Calculated properties

BaSr<sub>2</sub>Ga intermetallic (P4/mmm, tetragonal) by DFT (r2SCAN) => energy of formation -0.21 eV/atom
Y<sub>2</sub>Zn intermetallic (Pnma, orthorhombic) by DFT (r2SCAN) => colour CIELAB (L*) 78, colour CIELAB (a*) 0.00, colour CIELAB (b*) 5, colour CIELAB (C*) 5
ZrGeO<sub>4</sub> (I4<sub>1</sub>/amd, tetragonal) by PET-MAD-S 1.6 (machine-learned potential) => volume 11.8 Å³/atom; vs observed: ZrGeO4 (I41/a): volume 10.41 Å³/atom (diffraction)
lanthanum hafnium oxide La<sub>2</sub>Hf<sub>2</sub>O<sub>7</sub> (P2<sub>1</sub>, monoclinic) by DFT (r2SCAN) (remark: without LO-TO splitting) => top optical phonon 781 cm-1; vs observed: La2Hf2O7 (pyrochlore, Fd-3m): highest zone-centre phonon 755 cm⁻¹ (powder, highest Raman-active mode, F2g, Raman spectroscopy)
Fe2Mn3Pt2Ni (Pmm2) by DFT (r2SCAN) => net moment 2.13 μB/atom
InSnF4 (P-1) by DFT (r2SCAN) (remark: has imaginary modes) => most imaginary phonon frequency -79 cm-1, highest phonon frequency 564 cm-1, highest longitudinal phonon frequency at gamma 564 cm-1
Bi2ZnF12 (P-1) by r2SCAN and r2SCAN+rVV10 => highest polar longitudinal frequency 616 cm-1
Na<sub>2</sub>GeTeO<sub>6</sub> (P-31c, trigonal) by DFT (r2SCAN) => volume 12.2 Å³/atom; vs observed: volume 11.96 Å³/atom (diffraction)
CoF2 (Pa-3) by hybrid DFT (HSE06) => sizes of the largest moments within atomic spheres (Co) 2.67 μB; vs observed: CoF2 (rutile, P42/mnm): ordered moment 2.57 μB (powder, for Co, neutron diffraction)
YZrCu<sub>2</sub> intermetallic (Fm-3m, cubic) by WC => calculated band gap 0.00 eV
La<sub>2</sub>MgGeO<sub>6</sub> (R-3, rhombohedral) by DFT (r2SCAN) => energy above hull 0.0 meV/atom, cohesive energy 6.17 eV/atom, density 6.66 g/cm³
niobium telluride NbTe<sub>3</sub> (Cmcm, orthorhombic) by PBEsol + spin-orbit coupling => phonon energy below which half of the resistivity at 77 K lies 11 meV
Hf3ZrO8 (P1), Hf on Zr's site, in the growth that favours it most by r2SCAN with HSE06 band edges (remark: further charges may be stable; Its formation energy is below zero at every Fermi level, so either the crystal takes up this defect in bulk, or a competing phase that would limit it isn't listed) => formation energy with Fermi level at valence band top (charge 0) -0.17 eV
lithium thorium fluoride LiThF<sub>5</sub> (I4<sub>1</sub>/a, tetragonal) by DFT (r2SCAN) => elastic constant (C16) -3.3 GPa
ScNi<sub>2</sub>In intermetallic (P6<sub>3</sub>/mmc, hexagonal) by DFT (r2SCAN) => energy of formation -0.41 eV/atom
RbTlNpBr6 (P-31c) by r2SCAN+U => net moment 0.33 μB/atom
gadolinium niobium oxide Gd<sub>3</sub>NbO<sub>7</sub> (Pnma, orthorhombic), at 300 K by DFT (r2SCAN) => frequency below which heat is carried in 100 nm grains (50%) 68 cm-1, frequency below which heat is carried in 100 nm grains (90%) 320 cm-1
rubidium magnesium protactinium fluoride Rb<sub>2</sub>Mg<sub>3</sub>PaF<sub>12</sub> (R-3m, rhombohedral) by hybrid DFT (HSE06) => calculated band gap 3.56 eV
Hf5Ni2Ir (I4/mcm) by DFT (r2SCAN) => states at Fermi level with spin-orbit coupling 0.91 per eV per atom, cohesive energy with spin-orbit coupling 6.23 eV/atom
amorphous Ga25Ge14Se61 by r2SCAN+rVV10 (remark: a learned potential made the glass; this method failed its lab check; its conductivities tend to be low) => Allen-Feldman thermal conductivity (600 K) 0.210 W/(m K)
ordered Mg<sub>0.5</sub>Zn<sub>0.5</sub>O (Pmn2<sub>1</sub>, orthorhombic), +1.6% biaxial strain in the (001) plane, other dimensions held by DFT (PBEsol) => energy relative to the unstrained cell 4.489 meV/atom, mean in-plane stress, positive in tension 4.277 GPa
Ti3MnC2As2 (P3m1) by r2SCAN + spin-orbit coupling => magnetic anisotropy constant -0.39 MJ/m³, magnetic anisotropy energy -0.25 meV per magnetic atom, spin magnetisation 0.23 T
AlV3O9 (C2/c), electrons by r2SCAN + spin-orbit coupling (remark: The electrons are so heavy that they may hop rather than move in bands, which the calculation assumes) => Seebeck coefficient at 600 K (doping 1e+18 per cm³) -756 μV/K, Seebeck coefficient at 600 K (doping 1e+19 per cm³) -557 μV/K, Seebeck coefficient at 600 K (doping 1e+20 per cm³) -359 μV/K, Seebeck coefficient at 600 K (doping 1e+21 per cm³) -164 μV/K
silver gallium telluride AgGaTe<sub>2</sub> (R3m, rhombohedral), (11-20)-oriented surface, 4.4 Å film by HISS+SOC => surface electron affinity 3.48 eV